First-principles data

crystal	space group	system	theory	remark	result	observed
Ba₂LaNbO₆	I4/m, tetragonal	+1.6% uniaxial strain along [100]	PET-OMAD-S (machine-learned potential)	-	cell volume per atom 16.2 Å³/atom	unstrained Ba2LaNbO6 (C2/m): volume 16.10 Å³/atom (diffraction)
I-42d CuBS2(103) on P-3m1 SrMg2Bi2(10-11)	-	-	r2SCAN+rVV10 with HSE06 band edges	-	VBO (CuBS₂ relative to SrMg₂Bi₂) -1.85 eV; CBO (CuBS₂ relative to SrMg₂Bi₂) 0.32 eV	-
Y8C3O	R-3m	-	r2SCAN+rVV10	-	450 nm reflectance 29 %; 550 nm reflectance 31 %; 633 nm reflectance 38 %; 650 nm reflectance 40 %	-
MgCd₂PuO₆	R3, rhombohedral	-	r²SCAN	-	magnitude of the Pu spin magnetic moment with spin-orbit coupling 0.01 μ_B; total spin magnetic moment with spin-orbit coupling 0.01 μB per formula unit	-
wurtz-kesterite Ag₂ZnSiS₄	-	+3% biaxial strain in the (010) plane, other dimensions held	HSE	-	calculated band gap Eg 2.69 eV	unstrained Ag2ZnSiS4 (Pc): optical gap 3.28 eV (at an unstated temperature, by diffuse reflectance spectroscopy)
Y₃Ir₂AuIn₃	P6̄2m, hexagonal	-	PBEsol+SOC	-	resistivity at 300 K with current parallel to a 95 uOhm cm; c-axis resistivity at 300 K 28 uOhm cm	-
LiZnVF₆	P321, trigonal	-	r2SCAN+U	-	net magnetic moment μ 0.22 μ_B/atom	-
LiPb2OsO6	I4/m	-	r²SCAN	-	average Bader charge of Li 0.91 e; average Bader charge of Pb 1.51 e; average Bader charge of Os 2.66 e; average Bader charge of O -1.10 e	-
Rb₄Ce₃TbS₈	R3̄m, rhombohedral	-	r2SCAN+rVV10	-	cell volume per atom 29.0 Å³/atom	-
AlBN₂	P4̄m2, tetragonal	+3% biaxial strain in the (110) plane, other dimensions held	GGA-PBEsol	without LO-TO splitting	maximum zone-center phonon frequency (no LO-TO splitting) 1010 1/cm	-
RbGd₂AgS₄	Cmcm, orthorhombic	-	HSE	-	calculated band gap Eg 2.24 eV	-
LiZn (111) (Fd3̄m)/HfO₂ (010) (Pbca) Schottky contact	-	-	r2SCAN+rVV10 with HSE06 band edges	this method failed a lab check: a barrier's change between two metals on one substrate	electron injection barrier 0.97 eV; hole injection barrier 5.04 eV	-